DFT results

monoclinic Ba3Cu2Ga (C2/m, #12) by r2SCAN -> average volume per atom 37.8 Å^3/atom
monoclinic Na2In2GeSe6 (Cc, #9) by revTPSS -> average volume per atom 29.6 Å^3/atom [experimental value: volume = 28.33 Å³/atom (293 K, diffraction)]
monoclinic BaCaGeS4 (P2_1/m, #11) by r2SCAN+rVV10 -> average volume per atom 25.1 Å^3/atom
Pd3Pb2S2 (R-3m) by r2SCAN -> average volume per atom 20.8 Å^3/atom
orthorhombic Cu3Au8Al2 (Cmmm, #65) by r2SCAN -> average volume per atom 17.0 Å^3/atom
cristobalite-type AlPO4 (I-4) by LDA -> average volume per atom 15.3 Å^3/atom [experimental value: AlPO4 (P3121): volume = 12.89 Å³/atom (diffraction)]
tetragonal PaMnCSb (P4/nmm, #129) by r2SCAN -> average volume per atom 20.1 Å^3/atom
tetragonal CdPb4S5 (I4/mmm, #139), +2% axial strain in the [100] direction by HSE06 -> average volume per atom 25.9 Å^3/atom